Values from experiment

- C6H13O5F (P21, Z = 2, 150 K, diffraction): unit-cell volume (experimental) 394.1 Å³
- CuGaTe2 (chalcopyrite, I-42d, 16 atoms per cell, 298 K): unit-cell volume (experimental) 431.3 Å³
- La4Sb3 (I-43d, Z = 4, diffraction): unit-cell volume (experimental) 893.1 Å³
- Ba2LaAg5S6 (C2/m, 28 atoms per cell, diffraction): unit-cell volume (experimental) 657.2 Å³
- C8H10N2OS (P-1, 44 atoms per cell, 100 K, diffraction): unit-cell volume (experimental) 437 Å³
- RbLa9Ir4O24 (I4/m, 76 atoms per cell, diffraction): unit-cell volume (experimental) 1067 Å³
- Cs2HfF6 (hexagonal, P-3m1, Z = 1, powder, X-ray diffraction card): unit-cell volume (experimental) 176.8 Å³
- Mg2FeH6 (K2PtCl6 type, Fm-3m, 36 atoms per cell): unit-cell volume (experimental) 267.8 Å³
- YSF (P63/mmc, Z = 4, powder X-ray diffraction): unit-cell volume (experimental) 234.5 Å³
- SiMo3 (Pm-3n, 8 atoms per cell, diffraction): unit-cell volume (experimental) 116.9 Å³
- Y2Ti2O7 (Fd-3m, Z = 8, powder X-ray diffraction): unit-cell volume (experimental) 1027 Å³
- H5C6NCl2O (P21/c, Z = 4, 173 K, diffraction): unit-cell volume (experimental) 723 Å³